{"formula": "hexagonal BaZnIn", "sg": "No. 194", "xc": "DFT (r2SCAN)", "G-modulus [GPa]": 19.4, "Young's modulus E [GPa]": 48.3, "Poisson ratio (ν)": 0.25, "ρ [g/cm3]": 5.65, "bulk modulus under hydrostatic loading [GPa]": 29.5, "universal elastic anisotropy index": 0.93}
{"formula": "rhombohedral CdGaAsS", "sg": "No. 160", "xc": "r2SCAN+rVV10", "G-modulus [GPa]": 30, "Young's modulus E [GPa]": 80}
{"formula": "trigonal Sr4Rh2ZrO9", "sg": "No. 150", "xc": "DFT (r2SCAN)", "G-modulus [GPa]": 52.3, "Young's modulus E [GPa]": 136, "Poisson ratio (ν)": 0.30, "ρ [g/cm3]": 5.94, "bulk modulus under hydrostatic loading [GPa]": 110, "universal elastic anisotropy index": 0.35}
{"formula": "Sr3YCr2O8", "sg": "P1", "xc": "r2SCAN+U", "G-modulus [GPa]": 82.8, "Young's modulus E [GPa]": 207, "Poisson ratio (ν)": 0.25, "ρ [g/cm3]": 5.40, "bulk modulus under hydrostatic loading [GPa]": 139, "universal elastic anisotropy index": 0.07}
{"formula": "tetragonal KLiTiF5", "sg": "No. 129", "xc": "r2SCAN+U", "G-modulus [GPa]": 30, "Young's modulus E [GPa]": 75}
{"formula": "tetragonal YGeCl", "sg": "No. 129", "xc": "r2SCAN+rVV10", "G-modulus [GPa]": 44, "Young's modulus E [GPa]": 108}
{"formula": "tetragonal CoNi4Rh4", "sg": "No. 139", "xc": "DFT (r2SCAN)", "G-modulus [GPa]": 104, "Young's modulus E [GPa]": 271, "Poisson ratio (ν)": 0.30, "ρ [g/cm3]": 10.6, "bulk modulus under hydrostatic loading [GPa]": 223, "universal elastic anisotropy index": 1.2}
{"formula": "tetragonal Ba2Fe3PdGe4", "sg": "No. 132", "xc": "DFT (r2SCAN)", "G-modulus [GPa]": 32, "Young's modulus E [GPa]": 79}
{"formula": "tetragonal K4Mg3H10", "sg": "No. 139", "xc": "DFT (r2SCAN)", "G-modulus [GPa]": 25.0, "Young's modulus E [GPa]": 58.8, "Poisson ratio (ν)": 0.18, "ρ [g/cm3]": 1.69, "bulk modulus under hydrostatic loading [GPa]": 30.3, "universal elastic anisotropy index": 0.21}
{"formula": "Sr2HfMoO6", "sg": "P21/c", "xc": "r2SCAN+U", "G-modulus [GPa]": 83.2, "Young's modulus E [GPa]": 215, "Poisson ratio (ν)": 0.29, "ρ [g/cm3]": 6.82, "bulk modulus under hydrostatic loading [GPa]": 171, "universal elastic anisotropy index": 0.23}
{"formula": "monoclinic Y5Nb2O12", "sg": "No. 12", "xc": "DFT (r2SCAN)", "G-modulus [GPa]": 72.6, "Young's modulus E [GPa]": 189, "Poisson ratio (ν)": 0.30, "ρ [g/cm3]": 5.35, "bulk modulus under hydrostatic loading [GPa]": 161, "universal elastic anisotropy index": 0.23}
{"formula": "WPt6Zn", "sg": "P4/mmm", "xc": "DFT (r2SCAN)", "G-modulus [GPa]": 99.1, "Young's modulus E [GPa]": 264, "Poisson ratio (ν)": 0.33, "ρ [g/cm3]": 19.6, "bulk modulus under hydrostatic loading [GPa]": 259, "universal elastic anisotropy index": 0.35}
{"formula": "monoclinic Cu(HSeO3)2·2H2O", "sg": "No. 14", "xc": "r2SCAN+rVV10", "G-modulus [GPa]": 18.0, "Young's modulus E [GPa]": 45.5, "Poisson ratio (ν)": 0.26, "ρ [g/cm3]": 3.46, "bulk modulus under hydrostatic loading [GPa]": 31.4, "universal elastic anisotropy index": 0.59}
{"formula": "orthorhombic Ba4P3", "sg": "No. 55", "xc": "r2SCAN+rVV10", "G-modulus [GPa]": 17.7, "Young's modulus E [GPa]": 45.3, "Poisson ratio (ν)": 0.28, "ρ [g/cm3]": 4.55, "bulk modulus under hydrostatic loading [GPa]": 34.0, "universal elastic anisotropy index": 0.16}
{"formula": "tetragonal Ti3Ni4Sb4", "sg": "No. 121", "xc": "DFT (r2SCAN)", "G-modulus [GPa]": 69, "Young's modulus E [GPa]": 175}
{"formula": "monoclinic Ca(N2H4)2(BH4)2", "sg": "No. 12", "xc": "r2SCAN+rVV10", "G-modulus [GPa]": 9.4, "Young's modulus E [GPa]": 24.4, "Poisson ratio (ν)": 0.30, "ρ [g/cm3]": 1.24, "bulk modulus under hydrostatic loading [GPa]": 20.6, "universal elastic anisotropy index": 0.72}
{"formula": "rhombohedral B3AsSe2", "sg": "No. 160", "xc": "r2SCAN+rVV10", "G-modulus [GPa]": 41, "Young's modulus E [GPa]": 100}
{"formula": "ilmenite-type NiMnO3", "xc": "r2SCAN+U", "G-modulus [GPa]": 109, "Young's modulus E [GPa]": 277, "Poisson ratio (ν)": 0.28, "ρ [g/cm3]": 5.67, "bulk modulus under hydrostatic loading [GPa]": 205, "universal elastic anisotropy index": 0.04}
{"formula": "LiMg3BiTe2", "sg": "Pmn21", "xc": "r2SCAN+rVV10", "G-modulus [GPa]": 16, "Young's modulus E [GPa]": 43}
{"formula": "CsPO3", "sg": "P21/c", "xc": "DFT (r2SCAN)", "G-modulus [GPa]": 11, "Young's modulus E [GPa]": 30}
{"formula": "cubic TiNiZn2", "sg": "No. 216", "xc": "DFT (r2SCAN)", "G-modulus [GPa]": 53.9, "Young's modulus E [GPa]": 144, "Poisson ratio (ν)": 0.34, "ρ [g/cm3]": 7.51, "bulk modulus under hydrostatic loading [GPa]": 148, "universal elastic anisotropy index": 3.3}
{"formula": "hexagonal Mn3Sn", "xc": "DFT (r2SCAN)", "G-modulus [GPa]": 48.4, "Young's modulus E [GPa]": 120, "Poisson ratio (ν)": 0.24, "ρ [g/cm3]": 7.13, "bulk modulus under hydrostatic loading [GPa]": 76.3, "universal elastic anisotropy index": 0.08, "measured": "bulk modulus = 64.5 GPa (hexagonal kagome, antiferromagnetic, single crystal, 300 K, resonant ultrasound spectroscopy)"}
{"formula": "hexagonal Ti6GeBi2", "sg": "No. 189", "xc": "DFT (r2SCAN)", "G-modulus [GPa]": 50.0, "Young's modulus E [GPa]": 131, "Poisson ratio (ν)": 0.31, "ρ [g/cm3]": 7.63, "bulk modulus under hydrostatic loading [GPa]": 113, "universal elastic anisotropy index": 0.09}
{"formula": "delta-cesium tin triiodide", "xc": "r2SCAN+rVV10", "G-modulus [GPa]": 8.0, "Young's modulus E [GPa]": 20.5, "Poisson ratio (ν)": 0.29, "ρ [g/cm3]": 4.84, "bulk modulus under hydrostatic loading [GPa]": 16.1, "universal elastic anisotropy index": 0.41}